Simulation summary

Task: estimate the a calculation of effective masses (r²SCAN on HSE06+D3's structure, without spin-orbit coupling) result for LaMg2I7 (P21/m) (remark: or more).
Answer: electron effective mass in the heaviest direction 50 m_0

Task: estimate the DFT-PBE result for a Vac_B⁰ center (site 1 of 2) in VReB4 (P-6m2, No. 187) (supercell size: 24 atoms, reference: pure elements) (remark: doubtful: it includes the strain energy of another functional's geometry).
Answer: defect formation energy 3.17 eV

Q: What does DFT-PBEsol give for HfTaNb2C4 (P4/mmm, No. 123)?
A: The E_f is -0.75 eV per atom.

Q: What does DFT (r2SCAN) give for a (11-20) slab of CsSbF6 (R-3, No. 148) (film 3.8 angstroms in thickness) (remark: doubtful)?
A: The height difference between the highest and lowest nuclei in the film is 2.936 Å.

Q: What does DFT (r2SCAN) give for U2Ni12P7 (P-6, No. 174)?
A: The calculated band gap is 0.00 eV.

Task: estimate the DFT (r2SCAN) result for Na2MgSnGe4 (I-42d, No. 122).
Answer: E_f -0.15 eV per atom

Task: estimate the an independent-particle absorption spectrum (r²SCAN+rVV10, shifted to HSE06's gap) result for K2Sb2B2O7 (P-3m1, No. 164) (gap: HSE06, wavelength: 589, thickness: 500).
Answer: reciprocal dispersive power 20.1

Q: What does hybrid DFT (HSE06) give for NaPO3 (P21/c)?
A: The calculated Eg^dir is 7.32 eV.

Q: What does DFT (r2SCAN) give for Hf2CoRhAs2 (R3m, No. 160)?
A: The density ρ is 10.74 g/cm^3 and the cohesive energy is 5.70 eV per atom.

Task: estimate the DFT-PBE result for defect chalcopyrite HgIn2Te4 (I-4, No. 82).
Answer: volume 37.1 Å3/atom
When it is measured, the volume is 33.81 Å³/atom (diffraction).

Q: What does DFT-PBE give for ZrTiO4 (I-4m2, No. 119)?
A: The volume is 13.1 Å3/atom.

Task: estimate the PBE+D3(BJ) result for a (110) slab of B3 AlP (film 9.7 angstroms in thickness).
Answer: surface ionisation energy 5.72 eV